Computed values

Calculations on UPd2Tl2S4 (space group C2/m) with r2SCAN yield a volume per atom of 23.4 Å3/atom. Calculations on 3R-tungsten(IV) sulfide (space group R3m) with GFN1-xTB (tight binding) (remark: doubtful: it relaxed to a cell whose proportions differ from the given one's by over 8%) yield a volume per atom of 16.9 Å3/atom. As measured, it has a volume of 17.74 Å³/atom (diffraction). With vdW-DF3-opt2, we obtain for inverse Heusler CoFe2Si (space group F-43m) a volume per atom of 10.8 Å3/atom. Calculations on Nb3TiC4 (space group Cmmm) with r2SCAN yield a volume per atom of 11.0 Å3/atom. Calculations on Au2Cu2Se7 (space group P-1) with r2SCAN+rVV10 yield a volume per atom of 25.3 Å3/atom. Calculations on MnH2Se2O8 (space group P21/c) with r2SCAN+U yield a volume per atom of 12.9 Å3/atom. In experiments on it, the volume is 12.77 Å³/atom (diffraction). Calculations on Sn3Ge5 (space group P-43m) with PET-OMat-S (machine-learned potential) yield a volume per atom of 28.5 Å3/atom. Calculations on Al6RuCo5 (space group Cmmm) with r2SCAN yield a volume per atom of 11.7 Å3/atom. Calculations on LaCsSe2 (space group R-3m) with PET-OMAD-S (machine-learned potential) yield a volume per atom of 35.0 Å3/atom. Calculations on HfTiFe2 (space group Fm-3m) with r2SCAN yield a volume per atom of 14.0 Å3/atom. Calculations on AlCrCl6 (space group C2) with r2SCAN+U+rVV10 yield a volume per atom of 22.2 Å3/atom. Calculations on TaWAu8 (space group Cmmm) with EAM (force field) yield a volume per atom of 17.3 Å3/atom. With PBEsol, we obtain for lanthanum cobaltate (LaCoO3) (space group R-3c) (biaxial ε∥ = -0.5%, (0001) plane) a volume per atom of 10.7 Å3/atom. As measured, unstrained LaCoO3 (Pm-3m) has a volume of 11.15 Å³/atom (diffraction). Calculations on Mn6Co6Ga3Ge (space group R-3m) with r2SCAN yield a volume per atom of 12.1 Å3/atom. With r2SCAN, we obtain for SrNbNO2 (space group P4mm) a volume per atom of 14.0 Å3/atom. Calculations on LuNaO2 (space group P63/mmc) (at 4 GPa) with optB86b-vdW yield a volume per atom of 12.8 Å3/atom. With r2SCAN, we obtain for AlPd2Sc (space group P4/mmm) a volume per atom of 16.1 Å3/atom. Calculations on InAu2Ca (space group Fm-3m) with r2SCAN-L yield a volume per atom of 21.8 Å3/atom. Calculations on Zn3Pt4Mg (space group I4/mmm) (biaxial ε∥ = -2.4%, (100) plane) with PET-OMAD-S (machine-learned potential) yield a volume per atom of 13.9 Å3/atom. With r2SCAN+rVV10, we obtain for lithium metaantimonate (LiSbO3) (space group R-3) a volume per atom of 11.1 Å3/atom. In experiments on LiSbO3 (Pnna), the volume is 10.78 Å³/atom (diffraction). With HISS, we obtain for Mg2Be2STe3 (space group Pmm2) a volume per atom of 24.9 Å3/atom. With r2SCAN+rVV10, we obtain for K3LaSb2Te6 (space group C2/m) a volume per atom of 36.3 Å3/atom. With r2SCAN+U, we obtain for VPt2O6 (space group C2/m) a volume per atom of 11.0 Å3/atom. With r2SCAN, we obtain for AlOsFeTa (space group F-43m) a volume per atom of 13.9 Å3/atom. Calculations on MgTi2Cr (space group P4/mmm) with HISS yield a volume per atom of 16.7 Å3/atom. With r2SCAN+rVV10, we obtain for ScGeTe3 (space group P21/m) a volume per atom of 29.2 Å3/atom. With MACE-MPA-0 (machine-learned potential), we obtain for thallous nitrite (TlNO2) (space group P3121) (biaxial ε∥ = -1.2%, (0001) plane) a volume per atom of 17.8 Å3/atom. Calculations on CdSbO2F (space group P21/m) (+1% biaxial strain in the (100) plane) with LDA yield a volume per atom of 15.0 Å3/atom. Calculations on Fe3As2 (space group P-6m2) with r2SCAN+rVV10 yield a volume per atom of 14.1 Å3/atom. Calculations on BiAu2Ca (space group Fm-3m) with r2SCAN yield a volume per atom of 23.1 Å3/atom. Calculations on V2MoO8 (space group Cmm2) (+2% uniaxial strain along [001]) with HSE06 (remark: doubtful: it relaxed to a cell whose proportions differ from the given one's by over 8%) yield a volume per atom of 14.5 Å3/atom. In experiments on unstrained V2MoO8 (Cmm2), the volume is 13.18 Å³/atom (diffraction). Calculations on Mo6GeSi2 (space group P-62m) with TM yield a volume per atom of 14.7 Å3/atom.